Simulation summary

Cr1 O6 Y2 [C2/c], n-type carriers by HSE06+SOC => Seebeck coefficient S at T = 300 K and doping concentration 1e+18 cm⁻³ -692 uV/K, Seebeck coefficient S at T = 300 K and doping concentration 1e+19 cm⁻³ -495 uV/K, Seebeck coefficient S at T = 300 K and doping concentration 1e+20 cm⁻³ -301 uV/K, Seebeck coefficient S at T = 300 K and doping concentration 1e+21 cm⁻³ -138 uV/K
Ca1 Ga2 N2 Sr1 [P4mm] by r²SCAN => B0 73 GPa
X1-erbium oxyorthosilicate by r²SCAN => mean Bader atomic volume of erbium 12.4 Å^3, mean Bader atomic volume of silicon 2.8 Å^3, mean Bader atomic volume of oxygen 13.9 Å^3
Cu2 Nd2 O5 [Pbam] by r²SCAN => B0 145 GPa
Ga2 Pt2 Zn1 [P-3m1] by MACE-MPA-0 (machine-learned potential) => single-crystal elastic constant C44 41.65 GPa, νH 0.355, longitudinal acoustic velocity (polycrystalline average) 3.990 km s⁻¹, transverse wave speed cT in a polycrystalline solid 1.891 km s⁻¹, Debye temperature (elastic) 247.7 K
Nb5 Ti1 [C2/m] by r2SCAN-L => volume 18 A^3/atom
Ga1 Mg3 Ni2 [Fd-3m] by r²SCAN => C11 180 GPa, C12 40.6 GPa, C44 48.2 GPa
As2 La1 Ni1 Pd1 [I-4m2], +1.5% biaxial strain in the (110) plane, other dimensions held by HSE06 => lowest optical-branch frequency at the BZ center (negative for an imaginary mode) 33.30 cm⁻¹
Ag1 Al1 Y6 [I4/mmm] by r²SCAN => largest on-site spin moment (sphere-integrated) 0.37 μB
Br6 La1 Rb3 [R-3] by r²SCAN (remark: without LO-TO splitting) => maximum zone-center phonon frequency (no LO-TO splitting) 158 cm⁻¹
Mn5 O8 [R-3] by HSE06 => largest site-resolved magnetic moment 3.23 μB, saturation magnetisation μ_0M_s 0.26 T, ferromagnetic stabilization energy relative to the lowest competing magnetic order -5 meV per magnetic atom [experimental value: Mn5 O8 (C2/m): ordered moment = 2.4 μB (for Mn, 9 K, neutron powder diffraction)]
Br4 Mg1 Pb1 [P2/m] by r2SCAN+rVV10 shifted to the HSE06 gap => refractive index in the long-wavelength limit 2.05, electronic dielectric constant 4.19, real part of the complex refractive index at 589 nm 2.12, birefringence Δn at long wavelengths 0.136, optical anisotropy Δn (589 nm) 0.156, reciprocal dispersive power 20
Sc6AlN7 [Immm] by BEEF-vdW (remark: doubtful: it includes the strain energy of another functional's geometry) => formation energy -1.7 eV atom⁻¹
Ge2 Pb1 Si2 [R3m] by GGA-PBEsol => density of states within about 0.2 eV of the Fermi energy 0.091 states/eV per atom
Bi2BrF5 [Immm] by r²SCAN => volume 17 A^3/atom
As3 S4 Y8 [C2/m] by r²SCAN => N(EF) 0.36 per eV per atom
Ag2 S3 Si1 [C2/c] by r²SCAN => volumetric mass density 4.40 g/cm^3 [experimental value: Ag2 S3 Si1 (monoclinic, P21/c): density = 4.3988 g/cm³ (calculated from X-ray cell)]
Al2 Hf1 Pd4 Ti1 [P-6m2] by PET-OMat-S (machine-learned potential) => lowest optical-branch frequency at the BZ center (negative for an imaginary mode) 69.91 cm⁻¹
H1 I1 Ra1 [P4/nmm] by r2SCAN+rVV10 => VB1–VB2 splitting 0.91 eV
amorphous TiO2, Cr on Ti's site, mean over sites by HSE06 (remark: this method failed its lab check; a learned potential made the glass) => (0/+1) charge transition level above the VBM 1.70 eV, donor ionization energy (0/+1) 2.54 eV, acceptor ionization energy (-1/0) 2.00 eV, (-1/0) charge transition level below the CBM 2.24 eV
As2 Li3 Lu1 [P-3m1] by r2SCAN+SOC => spin-orbit-induced spin splitting in the valence band 0.00 meV, spin-splitting coefficient αVB 0.00 eV Å, SOC-induced conduction-band spin splitting 0.00 meV, conduction band spin splitting parameter αc 0.00 eV Å
amorphous Zr65Co35 by r²SCAN (remark: a learned potential made the glass) => harmonic lattice specific heat CV at 500 K 0.307 J/g·K, harmonic lattice specific heat CV at 600 K 0.309 J/g·K
Ga1 O6 Y3 [Cmc21] by r²SCAN => relative change in cell parameter a (%) for a relative volume change of 1% 0.35, percent change in lattice parameter b per 1% change in volume 0.39, percent change in lattice parameter c per 1% change in volume 0.26
Au4 Nb1 [I4/mmm] by r²SCAN => real dielectric function ε1(633 nm) -9.8, optical dielectric constant (imaginary part, 633 nm) 15
MnNiAs4 [P2/m] by r²SCAN => average manganese spin moment with its induced spin polarisation included 2.69 μB
Co2 Rh1 Y5 [I4/mcm] by r²SCAN => C11 102 GPa, C12 55.1 GPa, C13 57.6 GPa, C33 86.0 GPa, C44 7.8 GPa, C66 15.5 GPa
Au2 F6 Mn1 [C2/m] by GGA-PBEsol => magnetic moment 0.3 μ_B/atom
B2 Ge1 Mg1 O6 [R-3] by HSE06+BSE => binding energy of the lowest Q = 0 exciton 0.844 eV, EX (lowest bright state) 5.931 eV, n(589 nm) with excitonic effects 1.839
In3 Ni2 [P-3m1] by MACE-MPA-0 (machine-learned potential) => formation energy -0.2 eV atom⁻¹ [experimental value: formation enthalpy = -103.6 kJ/mol (298.15 K, experimental value quoted from Schmid)]
Cu1 I4 Li3 [I-42m] by r2SCAN+rVV10 => electron DOS effective mass 0.32 m0, effective conduction band density of states (300 K) 4.6e+18 per cm³, energy of the next conduction band above the lowest one 0.21 eV, effective hole mass 3.7 m0, hole density-of-states effective mass 8.5 m0, hole effective density of states (Nv) at 300 K 6.2e+20 per cm³
MgPt9Al2 [P4/mmm] by r²SCAN => elastic shear modulus 93.2 GPa, modulus of elasticity in tension 247 GPa, lateral contraction ratio ν 0.32, volumetric mass density 17.1 g/cm^3, bulk modulus B 232 GPa, universal anisotropy index A^U 0.44
kesterite Cu2ZnSnSe4 [I-4], +4.5% shear strain between [110] and [001] by GGA-PBEsol => E_strained − E_unstrained 5.106 meV per atom, shear stress τ 1.615 GPa